Simulation summary

MgCd4Se5 (I-4), cadmium antisite on the selenium site, 2c site at fractional coordinates (0, 0.5, 0.25), growth optimized for forming this defect | r2SCAN+rVV10 with HSE06 band edges | E_form at the VBM (q = +2): -0.47 eV
Ba2CdF6 (Immm) | r²SCAN | non-SOC r2SCAN band gap: 5.44 eV
CrTiSe4 (P2/m) | r2SCAN+rVV10 | enthalpy of formation: -1.0 eV atom⁻¹
BeWMoN4 (R3m) | r²SCAN | cell volume per atom: 9 Å3/atom
CaScPd2Al4 (Amm2) | r²SCAN | resistivity × MFP, worst axis: 16.7 ×10⁻¹⁶ Ω m²
Fe2CoSi (Immm) | r2SCAN + spin-orbit coupling | spin part of the magnetisation: 1.65 T [experiment: Fe2CoSi (inverse Heusler Xa (Hg2CuTi type), F-43m): saturation moment per atom = 1.248 μB]
Sr2PtCu3Ga4 (P-4m2) | r²SCAN | cell volume per atom: 19 Å3/atom
Y8IrZn2 (C2/m), 193Ir nuclear gamma resonance (NGR) spectrum | r²SCAN | Ir isomer shift δ (vs. Ir metal): 2.25 mm/s